Computed values

| Formula | Space group | Functional | Remark | Coefficient of linear expansion at 300 K averaged over the three principal axes [ppm/K] | Grüneisen γ(300 K) | Isobaric heat capacity at 300 K [J/(mol K)] | S at 298.15 K [J/(mol K)] | experimental value |
|---|---|---|---|---|---|---|---|---|
| face-centered cubic Ru | - | PET-OMAD-S (machine-learned potential) | - | 7.348 | 2.471 | 23.87 | 30.24 | Ru (P63/mmc): linear thermal expansion coefficient = 6.4 10⁻⁶/K (polycrystal, 298 K, CRC Handbook value), standard entropy = 6.839 cal/(mol K) (298.15 K); Ru (hcp, P63/mmc): heat capacity = 24.3 J/(mol K) (273 K) |
| NaH | Fm-3m | LDA | doubtful | 30.60 | 1.183 | 34.40 | 36.36 | linear thermal expansion coefficient = 64 10⁻⁶/K (300 to 673 K), heat capacity = 36.39 J/(mol K) (298 K), standard entropy = 40 J/(mol K) (298.15 K, evaluated compilation) |